Calculated properties

crystal; space group; system; expt.; method; remark; result
YCuTe2; P3m1; self-trapped hole; -; r2SCAN+rVV10; no self-trapped carrier was found; EST 0.00 eV
In3NpCl7; Cm; -; -; r2SCAN+U; -; "E_hull 110 meV atom⁻¹; calculated density 4.00 g/cm³"
La2GaAl2; C2/m; -; -; r2SCAN; -; mean interband ε″ (800–2500 nm) 30
SrCuTeF; P4/nmm; -; -; PBEsol; doubtful: two programs disagree under PBEsol; lowest zone-center optical phonon frequency (negative if imaginary) 14.86 1/cm
HgZn2S3; Fdd2; -; -; HSE06; -; calculated bandgap 2.11 eV
SrPdZn2; R3m; -; -; r2SCAN; metallic, and in good metals electrons carry most of the heat; "κel at 300 K from the Wiedemann–Franz relation 40 W/(m K); Pugh ratio (K/G) 2.62; P-wave velocity VP 3.72 km s⁻¹; transverse speed of sound 1.87 km s⁻¹; mean sound speed 2.10 km s⁻¹; Debye temp. 221 K; amorphous limit of the lattice thermal conductivity 0.52 W/(m K)"
C22H28K2O14; P-1; -; -; r2SCAN+rVV10; -; "potassium electric field gradient (Vzz) 2.45 ×10²¹ V/m²; EFG asymmetry parameter η at the K site 0.19; size of the K NMR quadrupolar coupling CQ 3.58 MHz; highest K NQR frequency 1.80 MHz"
La3Rh2Cu2Si4; Immm; -; -; r2SCAN; -; "elastic stiffness constant C44 67.8 GPa; elastic stiffness constant C55 66.2 GPa; elastic stiffness constant C66 82.0 GPa"
zinc blende cadmium selenide; -; -; CdSe (P63mc): volume = 28.05 Å³/atom (diffraction); HSE06; -; average volume per atom 29.0 A^3/atom
HgNiF2; Fdd2; -; -; r2SCAN+U shifted to the HSE06 gap; -; "calculated onset–gap separation (E_onset − E_gap) 0.27 eV; photon energy at which the direct absorption coefficient reaches 10 μm⁻¹ 2.81 eV; coefficient of direct absorption for 589 nm light 2.7 per μm; ideal solar cell efficiency for a 0.5 μm thick absorber with direct absorption only 22.2 %"
silicon; -; diffusion of interstitial K, 1+ charge state; -; RPA+ on r2SCAN's orbitals; -; 3D migration barrier 1.51 eV
aluminum sulfide; R-3c; (01-12)-oriented surface, top layer S, then Al, from the bulk band edges; -; r2SCAN; -; E_vac − E_VBM 6.47 eV